Simulation summary

SnH8 (No. 119), P = 1 GPa / r2SCAN+D3(BJ) (remark: doubtful: two programs disagree under rev-vdW-DF2) / volume per atom: 11 Å3/atom
K2LiNbS4 (P-1) / r2SCAN+rVV10 / volume per atom: 26 Å3/atom
W2Co2NiRh (C2), -1.6% biaxial strain in the (001) plane / r2SCAN meta-GGA / volume per atom: 12 Å3/atom
ThCN (No. 12) / r2SCAN meta-GGA / volume per atom: 17 Å3/atom
caesium iodate (CsIO3) (No. 160) / DFT (PBEsol) / volume per atom: 20 Å3/atom [expt.: volume = 20.37 Å³/atom (296 K, diffraction)]
MgCrPt2 (No. 123) / r2SCAN meta-GGA / volume per atom: 15 Å3/atom
EuCu4Al8 (No. 139) / r2SCAN meta-GGA / volume per atom: 15 Å3/atom
Ca5GaSi2 (No. 140) / r2SCAN meta-GGA / volume per atom: 28 Å3/atom